First-principles data

With PET-OMat-S (machine-learned potential), we obtain for Mg2Pd3Sb [P-3m1] (remark: without LO-TO splitting) a highest Γ-point phonon frequency of 250 cm^-1.
Calculations on Cd4 Sc1 Zr3 [I4mm] with r²SCAN (remark: without LO-TO splitting) yield a highest Γ-point phonon frequency of 227 cm^-1.
With HSE, we obtain for P1 Sc3 Te2 [I4/mmm] (in the In3PTe2 lattice) (remark: without LO-TO splitting) a highest Γ-point phonon frequency of 401 cm^-1.
With r²SCAN, we obtain for Ag1 F6 Rh1 Zn1 [P-31c] (remark: without LO-TO splitting) a highest Γ-point phonon frequency of 551 cm^-1.
With rVV10, we obtain for Ga2 In1 Se1 Te2 [Cm] (-3% (001) biaxial strain) (remark: without LO-TO splitting) a highest Γ-point phonon frequency of 264 cm^-1.
With MACE-MPA-0+D3(BJ) (machine-learned potential), we obtain for As1 Br1 Te1 [P63mc] (in the TeAsCl lattice) (remark: without LO-TO splitting) a highest Γ-point phonon frequency of 239 cm^-1.
With PET-MAD-S 1.6+D3(BJ) (machine-learned potential), we obtain for KMg4Sb3 [P4/mmm] (remark: without LO-TO splitting) a highest Γ-point phonon frequency of 276 cm^-1.
With HSE, we obtain for argutite (GeO2) (under +2.25% shear between [001] and [110]) (remark: without LO-TO splitting) a highest Γ-point phonon frequency of 867 cm^-1. As measured, unstrained GeO2 (rutile-type, P42/mnm) has a highest zone-centre phonon of 873 cm⁻¹ (300 K, micro-Raman spectroscopy).
With GGA-PBEsol, we obtain for ZnGaAlS4 [I-4] (at 1 GPa) (remark: without LO-TO splitting) a highest Γ-point phonon frequency of 455 cm^-1.
Calculations on Heusler HfNi2Ga with DFT-LDA (remark: without LO-TO splitting) yield a highest Γ-point phonon frequency of 201 cm^-1.
Calculations on B12 H12 Sr1 [P31c] with r²SCAN (remark: without LO-TO splitting) yield a highest Γ-point phonon frequency of 2611 cm^-1.
Calculations on HfTiMoZn [P4mm] with PET-OMat-S (machine-learned potential) (remark: without LO-TO splitting) yield a highest Γ-point phonon frequency of 263 cm^-1.
Calculations on Hg1 La1 Si1 Zn2 [I4mm] with GGA-PBEsol (remark: without LO-TO splitting) yield a highest Γ-point phonon frequency of 298 cm^-1.
With r2SCAN+U, we obtain for Ca1 Cl6 K1 U1 [P-31c] (remark: without LO-TO splitting) a highest Γ-point phonon frequency of 270 cm^-1.
With PET-OMat-S (machine-learned potential), we obtain for La2 Se3 Sr1 [P-3m1] (remark: without LO-TO splitting) a highest Γ-point phonon frequency of 181 cm^-1.
Calculations on Cu2 Ti1 Zn1 [Fm-3m] with GGA-PBEsol (remark: without LO-TO splitting) yield a highest Γ-point phonon frequency of 262 cm^-1.
With SevenNet-l3i5 (machine-learned potential), we obtain for Cd1 Hf5 [P4/mmm] (+2% [100] uniaxial strain) (remark: without LO-TO splitting) a highest Γ-point phonon frequency of 127 cm^-1.
With GGA-PBEsol, we obtain for Be1 P1 Sb1 Sn1 [Cc] (remark: without LO-TO splitting) a highest Γ-point phonon frequency of 590 cm^-1.
With rVV10, we obtain for ordered CrS1.5Se0.5 [P3m1] (pressure: 2 GPa) (remark: without LO-TO splitting) a highest Γ-point phonon frequency of 479 cm^-1.
With r²SCAN, we obtain for H1 K1 O10 P3 Sm1 [P-1] (remark: without LO-TO splitting) a highest Γ-point phonon frequency of 2798 cm^-1.
With optPBE-vdW, we obtain for Mg1 Pd2 Pt1 [P4/mmm] (-2% (001) biaxial strain) (remark: without LO-TO splitting) a highest Γ-point phonon frequency of 261 cm^-1.
Calculations on BaB2GeO6 [R-3] (-1.5% uniaxial strain along [0001]) with r2SCAN+D3(BJ) (remark: without LO-TO splitting) yield a highest Γ-point phonon frequency of 1247 cm^-1.
With DFT-LDA, we obtain for BaO [F-43m] (remark: without LO-TO splitting) a highest Γ-point phonon frequency of 288 cm^-1. As measured, BaO (Fm-3m) has a highest zone-centre phonon of 146 cm⁻¹ (infrared TO mode).
Calculations on Al1 Cl4 [C2/m] with r2SCAN+rVV10 (remark: without LO-TO splitting) yield a highest Γ-point phonon frequency of 549 cm^-1.
With r2SCAN+U, we obtain for Ba2 Fe1 O6 Ru1 [Fm-3m] (remark: without LO-TO splitting) a highest Γ-point phonon frequency of 711 cm^-1.
Calculations on Au2 Br6 Ge1 Sn1 [R-3] with r²SCAN (remark: doubtful: the cell's symmetry or starting geometry may have kept it from a lower structure; without LO-TO splitting) yield a highest Γ-point phonon frequency of 156 cm^-1.
With GGA-PBEsol, we obtain for BaMgAsF [P4/nmm] (remark: without LO-TO splitting) a highest Γ-point phonon frequency of 315 cm^-1.
With r²SCAN, we obtain for WCu2 [I4/mmm] (remark: without LO-TO splitting) a highest Γ-point phonon frequency of 238 cm^-1.
Calculations on S5 Sm2 Sn1 [Pbam] with r²SCAN (remark: without LO-TO splitting) yield a highest Γ-point phonon frequency of 341 cm^-1.
With r²SCAN, we obtain for Co4HfNbSi4 [Cmmm] (+2.4% uniaxial strain along [100], other dimensions held) (remark: without LO-TO splitting) a highest Γ-point phonon frequency of 531 cm^-1.
With r²SCAN, we obtain for ordered In0.5Ga0.5N [R-3m] (pressure: 1.5 GPa) (remark: without LO-TO splitting) a highest Γ-point phonon frequency of 597 cm^-1.
With DFT-LDA, we obtain for CaH2Te2 [P-3m1] (remark: without LO-TO splitting) a highest Γ-point phonon frequency of 1963 cm^-1.